γ-GaSe, uniaxially strained by +2.4% along [1$\bar{1}$00] by DFT-LDA -> atomic volume 24 Å^3/atom; vs lab value: unstrained GaSe (P63/mmc): volume 24.24 Å³/atom (diffraction)
SrCaPdO$_3$ in No. 12 by DFT (r2SCAN) -> atomic volume 14 Å^3/atom
ZrTa2Fe3 in P4/mmm, +2.4% biaxial strain in the (001) plane by DFT (PBEsol) -> atomic volume 15 Å^3/atom
LaPbO$_2$Br in No. 107 by DFT (PBEsol) -> atomic volume 21 Å^3/atom
Ba$_6$Zn$_2$N in No. 14 by DFT (r2SCAN) -> atomic volume 40 Å^3/atom
K$_2$RbAsF$_6$ in No. 225 by DFT (r2SCAN) -> atomic volume 20 Å^3/atom
SrZnSn$_2$ in No. 63 by DFT (r2SCAN) -> atomic volume 27 Å^3/atom
PdAuSn$_4$ in No. 14 by DFT (r2SCAN) -> atomic volume 24 Å^3/atom